Task: estimate the WC result for IrCu (space group Pmmn).
Answer: density of electronic states g(E) within roughly 0.2 eV on either side of the Fermi level 1.041 states/eV per atom and Fermi velocity averaged over the Fermi surface 2.839 10⁵ m/s

Q: What does r2SCAN meta-GGA give for MgBe2H6 (space group C2)?
A: The ρ is 0.95 g/cm3, the energy relative to competing phases is 24 meV per atom and the energy of cohesion is 2.72 eV per atom.

Q: What does r2SCAN+rVV10 give for BaYCuTe3 (space group Cmcm)?
A: The energy relative to competing phases is -34 meV per atom.

Q: What does r2SCAN+rVV10 give for Ga2SO2F4(SO4)2 (space group Cm)?
A: The ρ is 3.29 g/cm3 and the energy of cohesion is 4.31 eV per atom.

Q: What does DFT (PBE) give for CaMgNi3Si (space group R3m)?
A: The E_form is -0.41 eV per atom.

Q: What does HSE06 hybrid DFT give for V_O[0] (4-fold site) in LaBi2FeO6 (space group R3) (30-site supercell) (remark: doubtful)?
A: The calculated largest E_g near the Fermi energy is 1.009 eV.

Q: What does an estimate of Ce³⁺'s light (PBEsol ΔSCF and a learned potential's force constants) give for Ca2P2Se6 (space group P21/c)?
A: The estimated Stokes shift for trivalent cerium is 0.50 eV and the estimated FWHM of each of the two Ce³⁺ emission bands at 300 K is 271 meV.

Task: estimate the PET-OMAD-S+D3(BJ) (machine-learned potential) result for InAlN2 (space group R3m) ((0001) plane strained biaxially by -1.5%).
Answer: energy difference ΔE with respect to the unstrained lattice 6.047 meV per atom and half-trace of the in-plane stress tensor (compression negative) -5.221 GPa

Q: What does DFT (PBE) give for AlB2-type BaGa2 (space group P6/mmm)?
A: The ρ is 5.20 g/cm3, the energy relative to competing phases is -35 meV per atom, the energy of cohesion is 2.86 eV per atom and the DOS(E_F) is 0.71 per eV per atom.

Task: estimate the GW (G0W0 from PBE) result for 4H-SnS2.
Answer: calculated lowest direct band-gap energy E_dir 2.242 eV
In the lab, SnS2 (CdI2 type, P-3m1) shows a smallest direct gap of 2.88 eV (single crystal, forbidden direct transitions, optical absorption).

Q: What does r2SCANh give for CuFeS2 (space group I-42d)?
A: The E_form is -0.60 eV per atom.
In the lab, it shows a formation enthalpy of -190.4 kJ/mol (tetragonal, 298 K).

Task: estimate the DFT (PBEsol) result for HfZr2N3 (space group I4/mmm).
Answer: lowest q = 0 optical phonon frequency ν_opt (minus sign if imaginary) 145.4 cm^-1, ρ_ph(300 K) in the ab plane 11.74 μΩ cm, phonon contribution to the c-axis resistivity at 300 K 17.54 μΩ cm, total EPC strength λ 0.678 and electron mean free path (EMFP) at 300 K 5.937 nm

Task: estimate the r2SCAN meta-GGA result for BaAgO3 (space group Pm-3m).
Answer: ρ 6.94 g/cm3, energy relative to competing phases 168 meV per atom, energy of cohesion 3.90 eV per atom and DOS(E_F) 0.60 per eV per atom

Task: estimate the MACE-MPA-0 (machine-learned potential) result for Al_P[0] in AlGaNP (space group R3m) (vs. pure elements, 28 atoms/cell).
Answer: formation enthalpy 1.80 eV

Q: What does DFT (PBEsol) give for CdZnSe2 (space group P-4m2) (under an applied pressure of 2 GPa)?
A: The volume change is -3.106 %.

Task: estimate the HSE06 with spin-orbit coupling result for InSe (space group P3m1).
Answer: valley splitting at the valence band maximum (HSE06) 0.000 meV and offset of the smallest direct gap above the band gap from the HSE06 hybrid functional with spin-orbit interaction 0.05 eV

Task: estimate the optB86b-vdW result for PbGeBr2Cl2 (space group Pm).
Answer: E_form -0.93 eV per atom

Task: estimate the r2SCAN meta-GGA result for CaPt2O6 (space group P-31m).
Answer: ρ 7.52 g/cm3, energy of cohesion 4.53 eV per atom and DOS(E_F) 0.631 per eV per atom

Task: estimate the r2SCAN meta-GGA result for Ba2ZnTeO6 (space group Fm-3m).
Answer: ρ 6.92 g/cm3, energy relative to competing phases -42 meV per atom and energy of cohesion 4.69 eV per atom

Task: estimate the r2SCAN meta-GGA result for NbO(PO4) (space group Cc).
Answer: calculated VBM–CBM gap 3.67 eV

Task: estimate the WC result for NaAs3 (space group R-3m).
Answer: lowest q = 0 optical phonon frequency ν_opt (minus sign if imaginary) -87.21 cm^-1

Task: estimate the r2SCAN linear response result for CsFeO2 (space group I-42d).
Answer: spin-wave velocity v_sw from linear-response theory 59.6 km s⁻¹

Q: What does DFT (PBEsol) give for a sheet of HfSe2?
A: The unit-cell parameter a is 3.710 angstrom and the height difference Δz between the highest and lowest atoms is 3.150 angstrom.

Task: estimate the r2SCANh result for HfW2O8 (space group C2).
Answer: calculated E_g^dir 4.27 eV, calculated SOC-corrected band gap 4.20 eV, ρ 8.43 g/cm3 and energy relative to competing phases 129 meV per atom

Task: estimate the DFT (PBEsol) result for GaAl3As4 (space group R3m).
Answer: θ_D^el 366.2 K

Q: What does DD-r2SCANH with spin-orbit coupling give for RbLiO (space group Pnma)?
A: The minimum direct energy gap less the fundamental gap with the dielectric-dependent hybrid DD-r²SCANH is 0.06 eV.

Q: What does r2SCAN meta-GGA give for Li2Tl2SiO4 (space group I-42m)?
A: The V/N is 16.0 Å3/atom.

Q: What does DFT-LDA give for the (010) surface of Pb4SnSe5 (space group R-3m) (6.4 Å film)?
A: The calculated VBM–CBM gap is 0.00 eV.

Task: estimate the r2SCAN meta-GGA result for SrLaNi4P4 (space group Cmmm).
Answer: shear modulus G 45 GPa and Young's modulus of elasticity 116 GPa

Q: What does r2SCAN meta-GGA give for SbF3 (space group Aea2)?
A: The V/N is 16.3 Å3/atom.
As measured, SbF3 (Ama2) has a volume of 16.76 Å³/atom (diffraction).

Q: What does DFT (PBE) give for TiWO5 (space group Pmn21) (+1% (010) biaxial strain, out-of-plane dimension fixed)?
A: The energy difference ΔE with respect to the unstrained lattice is 3.334 meV per atom and the half-trace of the in-plane stress tensor (compression negative) is 3.867 GPa.

Task: estimate the r2SCAN meta-GGA result for CrSi2 (space group Cccm) (without spin polarization).
Answer: E_form -0.25 eV per atom
In the lab, CrSi2 (P6222) shows a formation enthalpy of -23.1 kcal/mol (298 K).